Computed values

Within r2SCAN, Ca2Ni16Zn in R3m is found to have an E_above_hull of 11 meV per atom, an E_coh of 4.28 eV/atom, an electronic density of states at the Fermi level N(E_F) of 0.96 per eV per atom, a bare linear specific-heat coefficient γ_b of 42.9 mJ/(mol K²) and a mass per unit volume of 7.61 g/cc. Within r2SCAN, TiCuGa in Cmcm is found to have an E_above_hull of 45 meV per atom, an E_coh of 4.14 eV/atom, an electronic density of states at the Fermi level N(E_F) of 0.41 per eV per atom, a bare linear specific-heat coefficient γ_b of 2.91 mJ/(mol K²) and a mass per unit volume of 7.12 g/cc. Within r2SCAN+U, LaNiO3 in I4/mcm is found to have an E_above_hull of 0.0 meV per atom, an electronic density of states at the Fermi level N(E_F) of 0.12 per eV per atom, a bare linear specific-heat coefficient γ_b of 1.40 mJ/(mol K²) and a mass per unit volume of 7.19 g/cc. Experiment gives LaNiO3 (R-3c) a Sommerfeld coefficient of 11.7 mJ/(mol K²) (on a single crystal). Experiment gives LaNiO3 (rhombohedral, R-3c) a density of 7.219 g/cm³. Within PBEsol+DMFT, Ti5Si in Cmmm is found to have a γ of 17.316 mJ/(mol K²). Hf2RuRh in P4/mmm (1 + 1 superlattice) was studied in PBEsol+DMFT, where its γ equals 6.016 mJ/(mol K²). amorphous Sb16Se20Te64 was studied in r2SCAN+rVV10 (remark: a learned potential made the glass), where its vibrational entropy (300 K) equals 6.01 k_B per atom and its zero-point energy equals 17.5 meV per atom. Cr2Co3Ir3 in Fmmm was studied in PBEsol+DMFT, where its γ equals 43.384 mJ/(mol K²). BAlN2 in R3m was studied in PET-OMAD-S (machine-learned potential), where its lowest zone-center optical phonon frequency (negative if imaginary) equals 151.1 cm⁻¹, its mean coefficient of linear thermal expansion at room temperature equals 4.065 ppm/°C, its basal-plane linear expansion coefficient α_⊥ at room temperature equals 6.123 ppm/°C, its linear thermal expansion coefficient parallel to the c axis at room temperature equals -0.051 ppm/°C, its mode-averaged Grüneisen parameter at room temperature equals 1.181 and its constant-pressure heat capacity (Cp) at room temperature equals 51.40 J/(mol K). Within r2SCAN, PrBi2O4Br in P4/mmm is found to have a heat capacity C_v at 50 K of 54.4 J/(mol K), a heat capacity C_v at 100 K of 98.4 J/(mol K), a heat capacity C_v at 200 K of 150.4 J/(mol K), a heat capacity C_v at 298 K of 172.8 J/(mol K), a heat capacity C_v at 600 K of 192.0 J/(mol K) and a heat capacity C_v at 1000 K of 196.8 J/(mol K). PtPdCoNi3 in R3m was studied in PBEsol+DMFT, where its γ equals 135.30 mJ/(mol K²). Within r2SCAN, Ca2CrPt4Ge3 in P-4m2 is found to have an E_above_hull of 29 meV per atom, an E_coh of 4.98 eV/atom, an electronic density of states at the Fermi level N(E_F) of 0.48 per eV per atom, a bare linear specific-heat coefficient γ_b of 11.4 mJ/(mol K²), a mass per unit volume of 10.12 g/cc and a formation energy with SOC of -0.764 eV/atom. Within PBEsol+DMFT, ordered Ta0.5Nb0.5Zn3 in P4/mmm is found to have a γ of 3.192 mJ/(mol K²). Cs8CrO5(N3)3F in P1 was studied in a learned potential, harmonic, at constant volume, on a structure that the potential relaxed and DFT didn't, where its harmonic vibrational heat capacity at T = 298 K using a machine-learning force field (MLFF) equals 480 J/(mol K). Within r2SCAN, Na2Ba2B10O17(OH)2 in C2 is found to have a heat capacity C_v at 50 K of 74 J/(mol K), a heat capacity C_v at 100 K of 178 J/(mol K), a heat capacity C_v at 200 K of 340 J/(mol K), a heat capacity C_v at 298 K of 469 J/(mol K), a heat capacity C_v at 600 K of 690 J/(mol K) and a heat capacity C_v at 1000 K of 788 J/(mol K). InZr3F15 in R-3c was studied in r2SCAN, where its heat capacity C_v at 50 K equals 59 J/(mol K), its heat capacity C_v at 100 K equals 173 J/(mol K), its heat capacity C_v at 200 K equals 327 J/(mol K), its heat capacity C_v at 298 K equals 393 J/(mol K), its heat capacity C_v at 600 K equals 450 J/(mol K) and its heat capacity C_v at 1000 K equals 466 J/(mol K). Within r2SCAN, Ba2EuReO6 in I4/m is found to have an E_above_hull of 0.0 meV per atom, an E_coh of 5.84 eV/atom, an electronic density of states at the Fermi level N(E_F) of 0.48 per eV per atom, a bare linear specific-heat coefficient γ_b of 11.4 mJ/(mol K²), a mass per unit volume of 7.69 g/cc and a formation energy with SOC of -2.761 eV/atom. Sr2NiPt3Si4 in P-4m2 was studied in PBEsol+DMFT, where its γ equals 12.12 mJ/(mol K²). Within PBEsol+DMFT, RuCoGa2 in Fm-3m is found to have a γ of 4.008 mJ/(mol K²). Within r2SCAN+rVV10, harmonic, Sb2As3Se9 in P21/c is found to have an edge wavenumber ratio ν_high/ν_low for the first gap in the r2SCAN lattice vibration spectrum (1 in the absence of a gap) of 1.18, a zero-point energy (ZPE) calculated with r2SCAN of 25.2 meV per atom and a DFT (r2SCAN) vibrational entropy at T = 298 K of 588 J/(mol K). Within PBEsol+DMFT, Hf5MnRh4 in P4/mmm is found to have a γ of 19.40 mJ/(mol K²). Within r2SCAN, ZrCo2Cu in P4/mmm is found to have an E_above_hull of 194 meV per atom, an E_coh of 4.79 eV/atom, an electronic density of states at the Fermi level N(E_F) of 0.42 per eV per atom, a bare linear specific-heat coefficient γ_b of 3.96 mJ/(mol K²) and a mass per unit volume of 8.67 g/cc. amorphous Zr0.77Ge0.05Te0.18O2 was studied in r2SCAN+rVV10 (remark: a learned potential made the glass), where its vibrational entropy (300 K) equals 2.37 k_B per atom and its zero-point energy equals 67.6 meV per atom. Within PBEsol+DMFT, CaCoNiSi2 in I-4m2 is found to have a γ of 11.585 mJ/(mol K²). La2Pd4AgGe3 in P-4m2 was studied in r2SCAN, where its E_above_hull equals 33 meV per atom, its E_coh equals 4.66 eV/atom, its electronic density of states at the Fermi level N(E_F) equals 0.58 per eV per atom, its bare linear specific-heat coefficient γ_b equals 13.7 mJ/(mol K²) and its mass per unit volume equals 8.62 g/cc.